DFT results

With r²SCAN, we obtain for NaBa3Os2O9 in P63/mmc a colour CIELAB (L*) of 59, a colour CIELAB (a*) of -15, a colour CIELAB (b*) of 9 and a colour CIELAB (C*) of 17.
With rev-vdW-DF2, we obtain for AlTi4N3 MAX phase a bulk modulus of 205 GPa. Experimentally, it has a bulk modulus of 216 GPa (powder, synchrotron X-ray diffraction in a diamond anvil cell to 55 GPa).
Calculations on the potassium thallium bromide KTl5Br6 in C2/m with r2SCAN+rVV10 yield a hole mass (at 29° from c) of 0.54 m_e, a hole mass (at 29° from the normal to the bc plane) of 0.73 m_e and a hole mass (along b) of 1.3 m_e.
With r2SCAN's bands fitted to HSE06's (with spin-orbit coupling), we obtain for the rubidium lithium antimonide Rb2LiSb in P63/mmc (temperature: 600, bands: hse06, carriers: holes, doping: 19) a band gap of the bands used, in HSE06 with spin-orbit coupling of 1.09 eV.